With r2SCAN+rVV10, we obtain for a (100)-oriented surface of Cs₂NiBr₅ (space group I4mm, tetragonal) (7.5 Å thin film) (remark: doubtful: it includes the strain energy of another functional's geometry) a surface energy of 0.19 J/m2.

Calculations on Na₂AlBr₅ (space group Cmcm, orthorhombic) with r2SCAN+rVV10 yield a nearest neighbours (Al–Br) of 2.40 Å and a nearest neighbours (Na–Br) of 2.84 Å.

With DFT (PBEsol), we obtain for Mn₂Ge (space group P6₃/mmc, hexagonal) (+4.5% [0001]/[112̄0] shear strain) (remark: doubtful: two programs disagree under PBEsol) a lowest optical phonon at the zone centre (negative if imaginary) of -65.19 cm⁻¹.

With DFT-LDA, we obtain for Al₂RuCu (space group Fm3̄m, cubic) a computed band gap of 0.00 eV.

Calculations on Mgᵢ migration in monoclinic ZrO₂ (doubly positive) with RPA+ on HSE06's orbitals (remark: this method missed its lab check) yield a migration barrier (in all three dimensions) of 2.61 eV.

Calculations on CaPd2P4 (space group I4/mmm) (on the lattice of BaPd2P4) with rSCAN yield a density of states within about 0.2 eV of the Fermi level of 0.252 states/eV per atom.

With r2SCAN + SOC, we obtain for BaAgBiSe₃ (space group P2₁/m, monoclinic) (remark: The undoped crystal's own electrons and holes change the coefficient by 10 μV/K or more up to 10¹⁸ per cm³ at 600 K and up to 10¹⁹ at 900 K, and the second set's often at heavier doping and lower temperature too. Those values, of which some even have their sign reversed, hang on the gap, and on giving electrons and holes the same relaxation time. r2SCAN usually makes a gap too narrow. HSE06 gives these bands a gap of 1.00 eV) a undoped carriers of each sign (600 K) of 2.5e+17 per cm³ and a undoped carriers of each sign (900 K) of 3.3e+18 per cm³.

Calculations on a (100)-oriented surface of Ba₅P₄ (space group Cmce, orthorhombic) (top layer P, then 2 Ba, from the bulk band edges) with HSE06 hybrid DFT yield a surface ionization energy of 4.33 eV.

Calculations on MgFeSn₂O₆ (space group P1, triclinic) (for T = 600 K) with r2SCAN+U yield a frequency below which heat is carried (50%) of 65 cm-1 and a frequency below which heat is carried (90%) of 175 cm-1.

With HSE06 + SOC, we obtain for conduction-band electrons in MgZn₂WN₄ (space group I4̄2m, tetragonal) a Seebeck coefficient at 900 K (doping 1e+18 per cm³) of -643 μV/K, a Seebeck coefficient at 900 K (doping 1e+19 per cm³) of -446 μV/K, a Seebeck coefficient at 900 K (doping 1e+20 per cm³) of -259 μV/K and a Seebeck coefficient at 900 K (doping 1e+21 per cm³) of -123 μV/K.

With r2SCAN meta-GGA, we obtain for NaLi₂AsO₄ (space group Pmn2₁, orthorhombic) a static dielectric constant of 5.8.

Calculations on an Oᵢ center in KLi₄NbO₅ (space group P1̄, triclinic) with r2SCAN with HSE06 band edges yield a zero phonon line (hole capture at charge -1) of 2.88 eV and a relaxation energy (hole capture at charge -1) of 2.35 eV.

With r2SCAN meta-GGA, we obtain for NaNiPu2S4 (space group Cmcm) a nearest neighbours (Ni–S) of 2.29 Å, a nearest neighbours (Pu–S) of 2.71 Å and a nearest neighbours (Na–S) of 3.08 Å.

Calculations on Ra₂Mn₂OSe₂F₂ (space group I4/mmm, tetragonal) with r2SCAN meta-GGA yield a hole mass (in the ab plane) of 1.3 m_e.

With PET-OMat-S (machine-learned potential), we obtain for CrPd5As (space group P4/mmm) (remark: not the ground state) a volume of 15.9 Å³/atom.

With r2SCAN+rVV10, we obtain for Tl2U2SnSe6 (space group C2/m) a mean Bader basin volume (Tl) of 32.1 Å³, a mean Bader basin volume (U) of 21.1 Å³, a mean Bader basin volume (Sn) of 23.9 Å³ and a mean Bader basin volume (Se) of 34.9 Å³.

Calculations on CaRh₃SnSi (space group P6̄m2, hexagonal) with r2SCAN meta-GGA yield a resistivity times mean free path along worst axis of 37.0 ×10⁻¹⁶ Ω m².

Calculations on BaZnSbF (space group P4/nmm, tetragonal) with PBEsol, at 300 K with vibrations yield a volume at 300 K with vibrations by PBEsol of 23.66 Å³ per atom. As measured, it has a volume of 24.08 Å³/atom (293 K, diffraction).

Calculations on TlFeO₃ (space group Pnma, orthorhombic) with r2SCAN+U yield an elastic constant (C11) of 319 GPa, an elastic constant (C12) of 123 GPa, an elastic constant (C13) of 145 GPa, an elastic constant (C22) of 241 GPa, an elastic constant (C23) of 130 GPa and an elastic constant (C33) of 295 GPa.

With r2SCAN+rVV10, we obtain for SnWMoS₆ (space group Cm, monoclinic) a computed smallest direct gap of 0.606 eV.

With r2SCAN+rVV10, we obtain for In₃SnS₆ (space group P2₁/m, monoclinic) (remark: elastically unstable) an elastic constant (C46) of -2.2 GPa.

With r2SCAN meta-GGA, we obtain for Sc₂AuZn (space group P4/mmm, tetragonal) an absorption of a small sphere in water (400 to 700 nm) of 21 μm²/μm³ and an absorption of a small sphere in water (700 to 1350 nm) of 8.7 μm²/μm³.

Calculations on Mg on BP(001) with r2SCAN meta-GGA yield an interface energy of 0.481 J/m².

With r2SCAN meta-GGA, we obtain for La₃NiGa₅ (space group P6̄2m, hexagonal) a unscreened plasma energy of free electrons of 2.41 eV, a lowest plasmon of 13.10 eV, a sunlight absorbed by an opaque piece of 42 %, a daylight through a 10 nm film of 17 %, a width of hyperbolic range of 0.00 eV and a mean interband ε2 from 800 to 2500 nm of 36.